According to r²SCAN, PtCo4V2GeSi4 (space group I4mm) (7.5 GPa) has a volumetric change of -3.113 %. According to r²SCAN+rVV10, Fm-3m NiO(100) on P42/mnm NiF2(100) has an ideal work of separation (W_sep) of 1.21 J/m^2, a shortest nearest-neighbour distance across the interface of 1.99 Å and a dipole potential step across the interface of -0.49 eV. According to r²SCAN, Cu3Sc3Ge2Si (space group P-62m) has a Si-site Vzz of 0.26 ×10²¹ V/m² and an EFG asymmetry parameter η at the Si site of 0.00. At the vdW-DF-cx level, titanium(III) nitride (TiN) shows a unit-cell parameter a of 4.213 Å. Measurements on it find a = 4.238 Å (rocksalt).